Computed values

| crystal | symmetry | system | method | V/N [Å^3/atom] | lab value |
|---|---|---|---|---|---|
| β-tellurium trioxide | - | - | SG4 | 11.7 | volume = 11.27 Å³/atom (diffraction) |
| Hg1 Mo1 Se6 Th1 | P-4, no. 81 | - | r²SCAN+rVV10 | 29.5 | - |
| ordered Mg0.25Cd0.25Zn0.5O | I-4m2, no. 119 | - | DFT (r2SCAN) | 10.7 | - |
| Cr1 Cu2 Fe1 O4 | P2/m, no. 10 | - | r²SCAN+U | 11.2 | - |
| Co1 Pt1 Si4 | P4/mmm, no. 123 | P = 12 GPa | LAK | 13.4 | - |
| Ba7 Ca8 O32 Pd1 | P1, no. 1 | spin polarisation off | PBE0 | 15.0 | - |
| ordered KMgP0.5As0.5 | P4mm, no. 99 | - | PET-OMAD-S (machine-learned potential) | 25.4 | - |
| ScAuOSe | Cmme | - | hybrid DFT (HSE06) | 17.1 | - |
| Mg6 S1 Se2 Te3 | Pm, no. 6 | biaxially strained by +2.4% in the (100) plane | DFT (LDA) | 29.1 | - |
| B3 Mn2 | Cmcm, no. 63 | - | DFT (r2SCAN) | 8.2 | - |
| Li2 Se4 Sn1 Zn1 | I-4, no. 82 | - | r²SCAN+rVV10 | 24.3 | Li2 Se4 Sn1 Zn1 (Pc): volume = 24.45 Å³/atom (296 K, diffraction) |
| B1 N15 Ti16 | Im-3m, no. 229 | spin polarisation off | DFT (r2SCAN) | 9.6 | - |
| ordered Mg0.5Cd0.25Zn0.25Te | Cm, no. 8 | - | PET-MAD-S 1.6 (machine-learned potential) | 32.7 | - |
| HgSn2Bi2 | C2/m | - | r²SCAN+rVV10 | 28.7 | - |
| Cr1 Mo1 N4 V2 | P-3m1, no. 164 | biaxially strained by +1% in the (0001) plane | SCAN+rVV10 | 8.8 | - |
| H6 Li1 Na3 Rb2 | C2, no. 5 | - | r²SCAN+D3(BJ) | 16.6 | - |
| Ag3 Cu1 | Pm-3m, no. 221 | - | DFT (LDA) | 14.9 | - |
| PtH14C10O4 | P-1, no. 2 | - | r²SCAN+rVV10 | 9.0 | volume = 9.54 Å³/atom (200 K, diffraction) |
| Ga2 Ni3 Pt2 | C2/m, no. 12 | - | DFT (r2SCAN) | 13.0 | - |
| BiRu2O5 | P21/c | - | r²SCAN+rVV10 | 11.3 | - |
| Ni1 Pt1 Zn2 | Pmmn, no. 59 | - | DFT (r2SCAN) | 13.0 | - |
| ordered PbS0.25Se0.5Te0.25 | P2/m, no. 10 | biaxially strained by -1.6% in the (001) plane | PET-OMat-S (machine-learned potential) | 30.2 | - |
| Cu2 Mg1 Sn1 Te4 | Amm2, no. 38 | - | DFT (PBEsol) | 29.3 | - |
| MgO | Fm-3m | - | BEEF-vdW | 9.8 | volume = 9.35 Å³/atom (300 K, diffraction) |